Simulation summary

[AM05] rock-salt ScSe (Fm-3m): bulk modulus B0 = 90 GPa
[r2SCAN] ScZnGa (P6_3/mmc): bulk modulus B0 = 91 GPa
[PBEsol] zinc blende magnesium selenide (F-43m): bulk modulus B0 = 48 GPa; vs lab value: MgSe (Fm-3m): bulk modulus 62.8 GPa (powder, energy-dispersive X-ray diffraction under pressure)
[r2SCAN+rVV10] TlNbO4 (P2/c): bulk modulus B0 = 153 GPa
[PBEsol] K4CdSb2 (R-3m): bulk modulus B0 = 14 GPa
[PBEsol] rock salt scandium monoantimonide, at 4.5 GPa: bulk modulus B0 = 89 GPa; vs lab value: ScSb (Fm-3m) at ambient pressure: bulk modulus 58 GPa
[PBE] FeAl2F9 (P-3m1): bulk modulus B0 = 115 GPa
[r2SCAN] Sc2Ni2In (Cmmm): bulk modulus B0 = 99 GPa
[PBEsol] Li3Sb (Fm-3m): bulk modulus B0 = 34 GPa
[PBE] NaCl-type strontia: bulk modulus B0 = 85 GPa; vs lab value: bulk modulus 88 GPa (ultrasonic pulse-echo)
[PBEsol] AgRu3 (I4/mmm): bulk modulus B0 = 274 GPa
[PBEsol] Sr3PbF8 (Pm-3m): bulk modulus B0 = 75 GPa
[PBEsol] SnSi3O8 (Immm): bulk modulus B0 = 256 GPa
[PBEsol] Ca3Tl2Cd (P-3m1): bulk modulus B0 = 37 GPa
[PET-OMAD-S (machine-learned potential)] BAlP2 (P-4m2): bulk modulus B0 = 111 GPa
[r2SCAN] Sc3Zr3N2S4 (P-6m2): bulk modulus B0 = 150 GPa
[PBEsol] RhNiAl2 (P4/mmm): bulk modulus B0 = 190 GPa
[LDA] Li2MgIn (Fm-3m): bulk modulus B0 = 37 GPa
[r2SCAN] W2IrPt (Pmm2): bulk modulus B0 = 341 GPa
[PBE] fcc titanium: bulk modulus B0 = 111 GPa; vs lab value: Ti (α, P63/mmc): bulk modulus 108.4 GPa
[PBEsol] aluminium nitride, (10-10) in-plane biaxial strain of -0.5%: bulk modulus B0 = 207 GPa; vs lab value: unstrained AlN (wurtzite, P63mc): bulk modulus 210 GPa (derived from measured elastic constants)
[PET-OMAD-S (machine-learned potential)] magnesium germanium nitride (R3m): bulk modulus B0 = 137 GPa
[PBEsol] SnSi5 (I-4m2): bulk modulus B0 = 81 GPa
[PBEsol] AlB2N3 (I-4m2), -1.6% biaxial strain in the (001) plane: bulk modulus B0 = 329 GPa
[SevenNet-l3i5 (machine-learned potential)] MnCoNi6 (P4/mmm): bulk modulus B0 = 181 GPa
[r2SCAN] IrReO6 (R-3): bulk modulus B0 = 64 GPa
[r2SCAN+rVV10] dehydroxylated pyrophyllite (Al2Si4O11) (P-1): bulk modulus B0 = 57 GPa
[PBEsol] MgAg2Al (Fm-3m): bulk modulus B0 = 94 GPa
[r2SCAN+rVV10] ThBr2F2 (Cmcm): bulk modulus B0 = 37 GPa
[r2SCAN] CuGaO(PO4) (C2/m): bulk modulus B0 = 78 GPa
[PBE] antifluorite dipotassium selenide: bulk modulus B0 = 16 GPa
[r2SCAN+rVV10] Ba(SeH)I (P2_12_12_1): bulk modulus B0 = 28 GPa